First-principles data

Crystal & Space group & Case & Functional & Result & measured \\
\hline
willemite-type zinc germanate & - & - & r2SCANh & calculated smallest valence-to-conduction band separation at the same k-point 3.73 eV; bandgap calculated with spin–orbit coupling (SOC) 3.73 eV; density 4.81 g cm⁻³; ΔE vs. competing phases -27 meV/atom & band gap 4.68 eV, band gap 4.9 eV (300 K), density 4.823 g/cm³ (R-3) \\
Na2SiP2 & Ibam & - & HSE06 & calculated smallest valence-to-conduction band separation at the same k-point 2.03 eV & - \\
K$_{4}$Ti$_{2}$(O$_{2}$)$_{2}$F$_{8}$·H$_{2}$O & C2/c & - & HSE06 & calculated smallest valence-to-conduction band separation at the same k-point 4.67 eV & - \\
Na$_{3}$MnIn$_{3}$S$_{8}$ & R$\bar{3}$m & - & HSE06 & calculated smallest valence-to-conduction band separation at the same k-point 1.48 eV & - \\
rhombohedral antimony triiodide & R$\bar{3}$ & r2SCAN+rVV10 optimized structure & PBEsol-1/2 & calculated smallest valence-to-conduction band separation at the same k-point 2.80 eV & band gap 2.3 eV \\
Cs$_{2}$(N$_{3}$)Cl & P4/mbm & - & HSE06 & calculated smallest valence-to-conduction band separation at the same k-point 5.17 eV; bandgap calculated with spin–orbit coupling (SOC) 5.17 eV & - \\
SrThS3 & Pnma & - & r2SCAN+rVV10 & calculated smallest valence-to-conduction band separation at the same k-point 2.35 eV; bandgap calculated with spin–orbit coupling (SOC) 2.34 eV & - \\
NaZnPuO$_{5}$ & C2/c & - & HSE06 & calculated smallest valence-to-conduction band separation at the same k-point 2.79 eV & - \\
C10H12ClF6N4OPPtS & P-1 & - & r2SCAN+rVV10 & calculated smallest valence-to-conduction band separation at the same k-point 2.64 eV; bandgap calculated with spin–orbit coupling (SOC) 2.43 eV & - \\
EuCd$_{2}$Sb$_{2}$ & P$\bar{3}$m1 & - & HSE06 & calculated smallest valence-to-conduction band separation at the same k-point 0.44 eV & band gap 0.52 eV (4 K, infrared transmission edge) \\
LiGaSi & F-43m & - & HSE06 & calculated smallest valence-to-conduction band separation at the same k-point 1.81 eV & - \\
KBaB$_{5}$O$_{9}$ & P2$_{1}$/c & - & AM05 & calculated smallest valence-to-conduction band separation at the same k-point 5.21 eV & - \\
Na$_{3}$PaGe$_{2}$S$_{6}$ & C2/m & - & r2SCAN & calculated smallest valence-to-conduction band separation at the same k-point 1.50 eV; bandgap calculated with spin–orbit coupling (SOC) 1.29 eV & - \\
Ta$_{2}$W$_{2}$O$_{11}$ & C2 & - & HSE06 & calculated smallest valence-to-conduction band separation at the same k-point 3.65 eV; bandgap calculated with spin–orbit coupling (SOC) 3.43 eV; calculated minimum direct band gap with spin-orbit coupling 3.59 eV & - \\
K$_{5}$TcO$_{4}$Cl$_{2}$ & Amm2 & - & HSE06 & calculated smallest valence-to-conduction band separation at the same k-point 2.79 eV & - \\
C$_{32}$H$_{20}$Co$_{2}$N$_{2}$O$_{8}$ & C2/m & - & HSE06 & calculated smallest valence-to-conduction band separation at the same k-point 2.85 eV; bandgap calculated with spin–orbit coupling (SOC) 2.79 eV & - \\